Crystal; Space group; System; Theory; Result; lab value
C12H8N2O5; #15; -; HSE06; "calculated min. direct gap 2.94 eV; calculated band gap including spin-orbit coupling 2.94 eV"; -
K2OsBr6 (potassium hexabromoosmate(IV)); #12; -; PBEsol; volume 29.5 A^3/atom; K2OsBr6 (Fm-3m): volume = 30.35 Å³/atom (diffraction)
In4Bi2Se9; P-1; -; r2SCAN+D3(BJ); volume 26.8 A^3/atom; -
SnTiSi2O7; #5; using the SnZrSi2O7 cell parameters; r2SCAN; "average nearest-neighbor distance 1.729 Å; average distance from the Ti site to its 6 nearest neighbors 2.046 Å"; -
CaMnTi(PO4)3; #9; 300 K; r2SCAN+U; third- to second-order force ratio F3/F2 in percent at classical thermal displacements 13; -
Nb2Au; #129; -; r2SCAN; "D(E) averaged from about 0.2 eV below to about 0.2 eV above EF 0.773 states/eV per atom; isotropically averaged Drude plasma energy 4.589 eV; in-plane Drude plasma frequency 4.598 eV; c-axis unscreened plasma energy 4.570 eV; ρ × λ (directional average) 11.48 10⁻¹⁶ Ω m²; in-plane ρλ product 10.79 10⁻¹⁶ Ω m²"; -
Ca3PdSn3Bi2; P-62m; -; r2SCAN+rVV10; "Vzz(Ca) 0.33 ×10²¹ V/m²; calcium electric field gradient (EFG) asymmetry parameter 0.54; absolute value of the nuclear quadrupole coupling constant of calcium 0.322 MHz; highest Ca NQR frequency 0.067 MHz; Vzz(Pd) -1.46 ×10²¹ V/m²; palladium electric field gradient (EFG) asymmetry parameter 0.00"; -
MoCoP2; #194; -; r2SCAN; room-temperature resistivity 27.0 micro-ohm cm; -